DFT-HSE06 predicts that CoNi3Au2Sn8 (space group Pm) has a theoretical band gap of 0.0 eV.
DFT-r2SCAN predicts that Ti2SrO5 (space group C2, #5) has an elastic constant (C44) of 100 GPa, an elastic constant (C55) of 57.2 GPa, an elastic constant (C66) of 78.2 GPa, an elastic constant (C15) of 0.4 GPa, an elastic constant (C25) of -10.2 GPa and an elastic constant (C35) of -7.0 GPa.
r²SCAN with HSE06's shift gives amorphous Ge47Sb9Se29Te15 (remark: a learned potential made the glass) a refractive index at 1550 nm of 4.211.
r²SCAN+SOC predicts that B2Al4AsSb5 (space group P3m1) has a formation energy of 0.0 eV/atom.
r²SCAN+U gives CoPbHBP2O9 (space group P-1, #2) an elastic constant (C44) of 58.2 GPa, an elastic constant (C55) of 35.1 GPa, an elastic constant (C66) of 36.9 GPa, an elastic constant (C14) of -10.6 GPa, an elastic constant (C15) of 4.9 GPa and an elastic constant (C16) of -2.7 GPa.
r²SCAN+rVV10 gives AgCuRb4P2 (space group C2/m, #12) a distance to the next valence band of 0.32 eV.
PBEsol+DMFT predicts that Li2MnSiSe4 (space group I-42m) (+2.25% biaxial strain in the (001) plane, other dimensions held) has a largest lasting moment of a d shell in the paramagnet of 4.847 μB and a largest instantaneous moment of a d shell of 4.863 μB.
DFT-r2SCAN gives Ni3CuGe (space group Cmcm) an electrons per atom (filled shells, Ni 3d) of 8.9, a band centre from the Fermi level (filled shells, Ni 3d) of -1.95 eV, an electrons per atom (filled shells, Cu 3d) of 9.7, a band centre from the Fermi level (filled shells, Cu 3d) of -3.38 eV, an electrons per atom (filled shells, Ge 4s) of 1.5 and a band centre from the Fermi level (filled shells, Ge 4s) of -10.04 eV.
r²SCAN+rVV10 predicts that PbK2I2F2 (space group I4/mmm, #139) has a volume of 30 Å³/atom.
DFT-r2SCAN predicts that AlPt2Zr2Sb (space group I-42d, #122) has a distance to the next valence band of 0.00 eV.
DFT-r2SCAN gives Sn3Zn2O8 (space group C2/m, #12) (T = 600 K) a frequency below which heat is carried (50%) of 57 cm-1 and a frequency below which heat is carried (90%) of 134 cm-1.
DFT-HSE06 predicts that Cu5Pa (space group F-43m, #216) has a theoretical band gap of 0.4 eV.
DFT-r2SCAN gives CuPd2 (space group I4/mmm, #139) a states at the Fermi level per eV per atom of its element (Pd 4d) of 1.08 and a states at the Fermi level per eV per atom of its element (Cu 3d) of 0.50.
r²SCAN+SOC gives Bi2Ba3TeO9 (space group P-3c1, #165) a undoped conductivity over relaxation time (900 K) of 0.00015 ×10¹⁸ per Ω m s.
DFT-r2SCAN predicts that HfSc2P (space group Cmcm, #63) has an elastic constant (C44) of 46.5 GPa, an elastic constant (C55) of 92.2 GPa and an elastic constant (C66) of 72.4 GPa.
DFT-r2SCAN predicts that PtSr3O6 (space group R-3, #148) has a rms displacement at 298 K (Sr, c) of 0.098 Å, a rms displacement at 298 K (Sr, perpendicular to c) of 0.083 Å, a rms displacement at 298 K (Pt, c) of 0.074 Å, a rms displacement at 298 K (Pt, perpendicular to c) of 0.064 Å, a rms displacement at 298 K (O, c) of 0.102 Å and a rms displacement at 298 K (O, perpendicular to c) of 0.092 Å.
r²SCAN+rVV10 gives a film of Ca2Si(001) on ferroelectric orthorhombic HfO2(110) a work of separation of 1.93 J/m², a shortest distance across of 2.16 Å and an interface dipole of 0.762 eV.
r²SCAN+SOC predicts that valence-band holes in PbAg2GeS4 (space group Ama2, #40) (remark: The undoped crystal's own electrons and holes change the coefficient by 10 μV/K or more up to 10¹⁸ per cm³ at 900 K, and the second set's often at heavier doping and lower temperature too. Those values hang on the gap, and on giving electrons and holes the same relaxation time. r2SCAN usually makes a gap too narrow) has a Seebeck coefficient at 300 K (doping 1e+18 per cm³) of 554 μV/K, a Seebeck coefficient at 300 K (doping 1e+19 per cm³) of 358 μV/K, a Seebeck coefficient at 300 K (doping 1e+20 per cm³) of 174 μV/K and a Seebeck coefficient at 300 K (doping 1e+21 per cm³) of 44 μV/K.
DFT-r2SCAN predicts that Sn2Al3PdY3 (space group P-62m, #189) has an interband ε2 (0.5 eV) of 29, an interband ε2 (0.75 eV) of 14, an interband ε2 (1 eV) of 19, an interband ε2 (1.25 eV) of 21, an interband ε2 (1.5 eV) of 27 and an interband ε2 (2 eV) of 18.
r²SCAN+rVV10 gives BeZnTe2 (space group R3m, #160) an electrons per atom (filled shells, Zn 3d) of 10, a band centre from the valence band top (filled shells, Zn 3d) of -7.05 eV, an electrons per atom (filled shells, Te 5s) of 1.6, a band centre from the valence band top (filled shells, Te 5s) of -11.38 eV, an electrons per atom (filled shells, Te 5p) of 4.6 and a band centre from the valence band top (filled shells, Te 5p) of -2.79 eV.
DFT-r2SCAN gives Nb6TaSb (space group Amm2, #38) a formation energy of -0.1 eV/atom.
r²SCAN+rVV10 predicts that Sn2PbSrBr8 (space group P2/m, #10) has a hole mass (along b) of 0.71 m_e, a hole mass (at 14° from c) of 0.74 m_e and a hole mass (at 14° from the normal to the bc plane) of 1.4 m_e.
HSE06+D3(BJ) gives β-V2O5 (space group P21/m) (+2.4% uniaxial strain along [100]) (remark: without LO-TO splitting) a highest zone-center phonon of 1158 cm-1. Experiment gives unstrained V2O5 (P21/m) a highest zone-centre phonon of 1017 cm⁻¹ (powder, Raman spectroscopy).
r²SCAN+U predicts that Co2V2O5(SeO3)2 (space group P21/m) has a bulk modulus of 63 GPa.